Crystal  Space group  Case  experimental value  Functional  Remark  Result
BaNi₂In  No. 51  -  -  r2SCAN  -  reflectivity (450 nm) 52 %; reflectivity (550 nm) 53 %; reflectivity (633 nm) 53 %; reflectivity (650 nm) 53 %
GaAl₇N₈  No. 8  for T = 300 K  -  r2SCAN  -  median mean free path Λ of thermal energy carriers 650 nm; v_median of heat-carrying phonons 5.6 km/s; median τ_ph (heat carriers) 100 ps
Na₂TlPuBr₆  No. 146  -  -  r2SCAN+U  -  E_above_hull 27 meV atom⁻¹; density ρ 4.72 g/cm3
RhPdGe  No. 62  -  -  r2SCAN  -  V_zz(Ge) -6.06 ×10²¹ V/m²; Ge quadrupolar asymmetry parameter η_Q 0.78; magnitude of the Ge quadrupole coupling constant 28.7 MHz; maximum germanium nuclear quadrupole resonance (NQR) frequency 4.55 MHz
AlTiVO₆  No. 102  -  -  r2SCAN shifted to the HSE06 gap  -  refractive index extrapolated to infinite wavelength 2.56; ε_inf 6.56; real refractive index (589 nm) 2.80; long-wavelength birefringence 0.158; birefringence Δn at 589 nm 0.173; direct-transition absorption onset at α = 1 × 10⁴ cm⁻¹ 2.76 eV
Y3Ni2In3  P-62m  (11-20) surface, ending in 2 Ni over Y  -  r2SCAN  -  E_vac − E_F 4.3 eV
SrAg₂NiF₆  No. 14  -  -  r2SCAN+U  without LO-TO splitting  highest optical phonon frequency at Γ 457 cm⁻¹
Ag₂VO(P₂O₇)  No. 14  -  -  r2SCAN+U  -  mean Ag Bader volume 19.8 Å³; mean V Bader volume 7.3 Å³; mean P Bader volume 2.8 Å³; mean O Bader volume 13.8 Å³
BaPaUO6  P-31c  -  -  r2SCAN  -  E_f -3.6 eV atom⁻¹
spinel tin nitride  -  (211) surface plane, terminated by half a plane of Sn₂N₄ over N, from the bulk band edges  Sn3N4 (Fd-3m): surface ionisation energy 5.9 eV (film)  r2SCAN  -  valence band maximum below the vacuum level 6.3 eV
Ti₂NiAl₃  No. 194  -  -  r2SCAN  -  slope of ln(magnetic moment) vs. ln(volume) 1.28; incompressibility K 133 GPa
Sc₃PtIn₃Sn₂  No. 189  -  -  r2SCAN  -  3d-projected electron count per Sc site in the occupied bands 1.9; Sc 3d-band center vs. E_F (occupied states) -2.01 eV; 5d-projected electron count per Pt site in the occupied bands 9.0; Pt 5d-band center vs. E_F (occupied states) -4.17 eV; 5s-projected electron count per In site in the occupied bands 1.1; In 5s-band center vs. E_F (occupied states) -6.75 eV
Zr₂FeZn₃  No. 166  -  -  r2SCAN  -  V_zz(Zn) -3.14 ×10²¹ V/m²; Zn quadrupolar asymmetry parameter η_Q 0.97; magnitude of the Zn quadrupole coupling constant 9.25 MHz; maximum zinc nuclear quadrupole resonance (NQR) frequency 2.46 MHz
AgCuIn2Te4  I-4  (101) surface, ending in Ag over Te, from the bulk band edges  -  r2SCAN+rVV10  -  CBM depth below vacuum 4.5 eV
Cs₃GdV₂O₈  No. 164  -  -  r2SCAN  -  V_zz(Gd) 2.68 ×10²¹ V/m²; Gd quadrupolar asymmetry parameter η_Q 0.00; magnitude of the Gd quadrupole coupling constant 82.5 MHz; maximum gadolinium nuclear quadrupole resonance (NQR) frequency 41.2 MHz; V_zz(V) -0.58 ×10²¹ V/m²; V quadrupolar asymmetry parameter η_Q 0.00
GaB₃N₂P₂  -  ultrathin sheet  -  PBEsol  -  valence band maximum below the vacuum level 5.1 eV
Sc₂HfGa₉  No. 123  -  -  r2SCAN  -  magnitude of the Hf quadrupole coupling constant 286 MHz; maximum hafnium nuclear quadrupole resonance (NQR) frequency 61.2 MHz
NpHfSe₄  No. 74  -  -  r2SCAN+rVV10  -  E_above_hull 73 meV atom⁻¹; crystal binding energy relative to isolated atoms 5.26 eV atom⁻¹; density ρ 7.00 g/cm3; heat of formation with spin-orbit effects included -1.516 eV atom⁻¹
La8IrGa2  C2/m  -  -  r2SCAN  -  absorption cross section per particle volume (C_abs/V) for a small sphere immersed in water, 400 to 700 nm 15 μm²/μm³; absorption cross section per particle volume (C_abs/V) for a small sphere immersed in water, 700 to 1350 nm 4.0 μm²/μm³
Ba2Ni  P42/mnm  -  -  r2SCAN  -  magnitude of the Ni quadrupole coupling constant 4.16 MHz; maximum nickel nuclear quadrupole resonance (NQR) frequency 2.18 MHz
NiAgIn₂  No. 44  -  -  r2SCAN+rVV10  -  volume 18 Å³/atom
Y₃Mg₃Ir₂Ga  No. 189  Mössbauer hyperfine parameters of 193Ir  -  r2SCAN  -  Ir isomer shift relative to Ir metal 1.92 mm/s
Rh3Al  P4/mbm  on the lattice of Pd3Al  -  PBEsol  -  phonon resistivity ρ_ph perpendicular to c at T = 300 K 26.61 μΩ cm; phonon-limited resistivity along the c axis at 300 K 18.54 μΩ cm; electron-phonon coupling strength λ 0.378; electronic mean free path at T = 300 K 4.560 nm
Bi2SbSe4  C2/m  -  -  r2SCAN+rVV10  -  bare Drude plasma energy 2.66 eV; minimum unscreened plasma energy over polarizations 1.41 eV; lowest plasmon energy 16.55 eV; solar absorptance α_s (opaque) 52 %; daylight transmission at 10 nm thickness 21 %; width of the hyperbolic frequency range 0.09 eV
hafnia  No. 29  complex formed by a Ti dopant on a Hf site and a vacant Hf site  -  r2SCAN  the host may rearrange around Ti_Hf–v_Hf(0); Ti_Hf–v_Hf can rearrange into a lower defect  metastable (0/+) donor level above the valence band -0.54 eV
HfCrIr₂  No. 123  -  -  r2SCAN  -  DOS at E_F with SOC 0.42 per eV per atom; cohesion energy calculated with SO coupling 6.26 eV atom⁻¹
Na₂Tl₂OsO₆  No. 12  -  -  r2SCAN shifted to the HSE06 gap + SOC  -  calculated absorption onset relative to the band gap 0.14 eV; direct-transition absorption onset at α = 10 × 10⁴ cm⁻¹ 0.79 eV; limiting efficiency of a 0.5-micrometre-thick solar cell based on the direct absorption spectrum 2.4 %
NdZnAsO  No. 129  -  -  r2SCAN  -  Nd root mean square displacement (1D RMSD) at 0 K 0.033 angstrom; Zn root mean square displacement (1D RMSD) at 0 K 0.048 angstrom; As root mean square displacement (1D RMSD) at 0 K 0.042 angstrom; O root mean square displacement (1D RMSD) at 0 K 0.054 angstrom
CuPt2S4  P2/m  (010) surface, ending in Pt over 2 S, from the bulk band edges  -  r2SCAN  -  CBM depth below vacuum 5.0 eV
YAu₂Sn₂  No. 11  -  -  r2SCAN  -  DOS at E_F with SOC 0.29 per eV per atom
C₂₁H₂₈Cl₆O₃  No. 1  -  -  r2SCAN+rVV10  -  stiffness matrix element C45 -0.4 GPa; stiffness matrix element C46 0.9 GPa; stiffness matrix element C56 2.9 GPa
Zr₂CrAl₃  No. 194  -  -  r2SCAN  -  ρλ figure of merit along the worst transport axis 30.2 ×10⁻¹⁶ Ω m²; transport spin polarization 9 %